Computed values

- Sc3SeS2 (P-3m1, trigonal): r2SCAN, harmonic ratio of the lowest phonon gap's upper edge to its lower (1 if there is no gap) by r2SCAN 1.32, zero-point energy by r2SCAN 37.2 meV per atom, vibrational entropy at 298 K by r2SCAN 178.2 J/(mol K)
- Mn2Au3Zn (Cmmm): r²SCAN energy above hull 6 meV/atom, cohesive energy 3.33 eV/atom, states at Fermi level 0.32 per eV per atom, unenhanced Sommerfeld coefficient 4.56 mJ/(mol K²), density 13.08 g/cm³, formation energy with spin-orbit coupling -0.314 eV/atom
- L12 SnNi3 (Pm-3m, cubic): PBEsol+DMFT electronic heat capacity coefficient γ 9.164 mJ/(mol K²); vs measured: SnNi3 (P63/mmc): Sommerfeld coefficient 9 mJ/(mol K²) (from the heat capacity, on a polycrystal)
- La5Fe2Cu (I4/mcm): r²SCAN energy above hull 142 meV/atom, cohesive energy 4.01 eV/atom, states at Fermi level 0.88 per eV per atom, unenhanced Sommerfeld coefficient 16.56 mJ/(mol K²), density 6.57 g/cm³
- ZnMg6Ca2 (C2/m, monoclinic): r²SCAN energy above hull 73 meV/atom, cohesive energy 1.82 eV/atom, states at Fermi level 0.48 per eV per atom, unenhanced Sommerfeld coefficient 10.17 mJ/(mol K²), density 2.10 g/cm³
- FeMnSi2 (Fm-3m, cubic): r²SCAN energy above hull 131 meV/atom, cohesive energy 4.51 eV/atom, states at Fermi level 0.56 per eV per atom, unenhanced Sommerfeld coefficient 5.24 mJ/(mol K²), density 6.70 g/cm³
- V3As2O9 (P4bm, tetragonal): r2SCAN+U+rVV10 vibrational entropy (50 K) 15 J/(mol K), vibrational entropy (100 K) 62 J/(mol K), vibrational entropy (200 K) 164 J/(mol K), vibrational entropy (298 K) 255 J/(mol K), vibrational entropy (600 K) 456 J/(mol K), vibrational entropy (1000 K) 624 J/(mol K)
- IrNi3 (Pm-3m): PBEsol+DMFT electronic heat capacity coefficient γ 21.808 mJ/(mol K²)
- SnCoLa2 (R3m, rhombohedral), biaxially strained by -0.8% in the (11-20) plane: PBEsol+DMFT electronic heat capacity coefficient γ 15.104 mJ/(mol K²)
- Zr2Lu2O7 (C2/m, monoclinic): r²SCAN vibrational entropy (50 K) 23 J/(mol K), vibrational entropy (100 K) 74 J/(mol K), vibrational entropy (200 K) 172 J/(mol K), vibrational entropy (298 K) 250 J/(mol K), vibrational entropy (600 K) 417 J/(mol K), vibrational entropy (1000 K) 551 J/(mol K)
- Cs2Pa3UO12 (R-3m): r²SCAN energy above hull 70 meV/atom, cohesive energy 6.62 eV/atom, states at Fermi level 0.53 per eV per atom, unenhanced Sommerfeld coefficient 22.5 mJ/(mol K²), density 6.32 g/cm³, formation energy with spin-orbit coupling -3.325 eV/atom
- Sc2AuGa (Fm-3m): r²SCAN energy above hull 26 meV/atom, cohesive energy 4.32 eV/atom, states at Fermi level 0.48 per eV per atom, unenhanced Sommerfeld coefficient 4.56 mJ/(mol K²), density 7.69 g/cm³, formation energy with spin-orbit coupling -0.761 eV/atom